First-principles data

r2SCAN+rVV10 run on ScSeCl in Pmmn finished: me*[100] = 1.2 m₀, electron effective mass along b = 1.4 m₀, electron effective mass along c = 2.3 m₀
DFT-r2SCAN run on Rb3Pt2O4 in Cmcm finished: electron effective mass along c = 6.7 m₀, electron effective mass along b = 47 m₀
DFT-r2SCAN run on tetragonal Ba2YCu3O6 in P4/mmm finished: mn* parallel to the (001) plane = 0.66 m₀, electron effective mass along c = 28 m₀
DFT-r2SCAN run on Ba4Cu2O7 in P21/c finished: electron effective mass along b = 4.1 m₀, me* (10° from [001]) = 9.5 m₀, electron effective mass at 10° from the normal to the bc plane = 22 m₀
r2SCAN+rVV10 run on BaMgTe2 in Pnma finished: electron effective mass along c = 0.41 m₀, electron effective mass along b = 0.42 m₀, me*[100] = 0.51 m₀
r2SCAN+rVV10 run on C12H22BN in P21 finished: electron effective mass at 3° from [101] = 1.6 m₀, electron effective mass along b = 2.6 m₀, electron effective mass at 8° from [10−1] = 7.1 m₀
r2SCAN+rVV10 run on RaTe3 in P-421m finished: mn* parallel to the (001) plane = 0.53 m₀, electron effective mass along c = 1.9 m₀
r2SCAN+rVV10 run on cadmium monosulfide in P42/mnm finished: mn* parallel to the (001) plane = 0.19 m₀, electron effective mass along c = 0.16 m₀ [experiment: CdS (P63mc): electron mass = 0.21 m_e (single crystal, in the basal plane), electron mass = 0.21 m_e (along c)]
r2SCAN+rVV10 run on C20H12Cd3N14S6 in P-1 finished: electron effective mass at 20° from [1−10] = 17 m₀, electron effective mass at 8° from [101] = 29 m₀
r2SCAN+U run on LaCoTeO6 in P312 finished: mn* parallel to the (001) plane = 3.1 m₀, electron effective mass along c = 13 m₀
r2SCAN+rVV10 run on (C4H4N2)(C4H4O4) in P-1 finished: electron effective mass at 14° from [011] = 1.4 m₀, electron effective mass at 19° from [1−10] = 3.1 m₀, electron effective mass at 14° from [11−1] = 4.4 m₀
r2SCAN+rVV10 run on Zn2In2S5 in R3m finished: mn* parallel to the (001) plane = 0.20 m₀, electron effective mass along c = 0.18 m₀